Q: What does PBE give for NbSiAs in P4/nmm, No. 129 ((001) biaxial strain, ε = +1%)?
A: The mean density of states in a window of roughly ±0.2 eV centred on EF is 0.259 states/eV per atom, the strain energy Es is 3.394 meV per atom and the mean in-plane stress (negative in compression) is 3.146 GPa.

Task: estimate the r2SCAN result for Cu3TiCl6 in P31m (bands: r2scan).
Answer: W (frontier d-orbital bandwidth) 0.42 eV, magnitude of the largest tight-binding hopping matrix element of the frontier d bands 0.070 eV, dimensionality of the strong-hopping network 1 and variation in orbital energy among the frontier d orbitals 0.11 eV

Q: What does HSE06 give for NbSbO₄ in C2/c, No. 15?
A: The electronic contribution to the dielectric constant is 5.52, the lowest optical phonon frequency ω_opt(Γ) is -204 cm-1, the maximum zone-center phonon frequency with LO-TO splitting is 925 cm-1, the largest principal component of the Born dynamical charge on niobium is 10.16 e and the highest principal index of refraction is 2.51.

Task: estimate the r2SCAN+rVV10 result for Rb₃AuSn₄ in Pmmn, No. 59.
Answer: K0 18 GPa

Q: What does PBEsol give for WRu in P-6m2?
A: The ΔEf is 0.09 eV per atom.

Task: estimate the PBEsol result for ZnO.
Answer: K0 147 GPa
Experimentally, it has a bulk modulus of 142.6 GPa (wurtzite, x-ray diffraction under pressure).

Task: estimate the HSE06@PBE result for Al2O3 in R3m (+0.75% biaxial strain in the (0001) plane).
Answer: theoretical lowest direct bandgap 5.906 eV
In the lab, unstrained Al2O3 (hR10, R-3c) shows a band gap of 8.7 eV (ceramic, >99% purity).

Q: What does PBEsol give for Ti₃B₄Sb in P-6m2, No. 187?
A: The lowest principal resistivity ρ_min at 300 K (phonon scattering only) is 14.51 μΩ cm, the ratio of the largest to the smallest principal resistivity is 2.55, the phonon-limited electrical resistivity at 77 K from the Ziman formula is 2.30 μΩ cm, the phonon-limited temperature coefficient of resistivity α (300 K) is 0.41 % per K, the Drude relaxation time at 300 K is 16.6 fs and the ħω_p (PBEsol) is 4.03 eV.

Q: What does HSE06 give for BaGaSiH in P3m1?
A: The theoretical energy gap is 0.99 eV.

Task: estimate the r2SCAN+D4 result for γ-Cd(OH)₂.
Answer: net magnetization 0.00 Bohr magnetons per atom

Q: What does r2SCAN give for Mg₂Mn₃Ni₈Sn₃ in Pm-3m, No. 221?
A: The calculated density is 7.96 g/cm3, the energy relative to the most stable decomposition products is 47 meV per atom, the cohesive energy (E_coh) is 3.98 eV per atom and the density of states at the Fermi level is 0.63 per eV per atom.

Task: estimate the r2SCAN result for LaCu₂Si₂ in I4/mmm, No. 139.
Answer: ρ0λ along c 13.86 10⁻¹⁶ Ω m²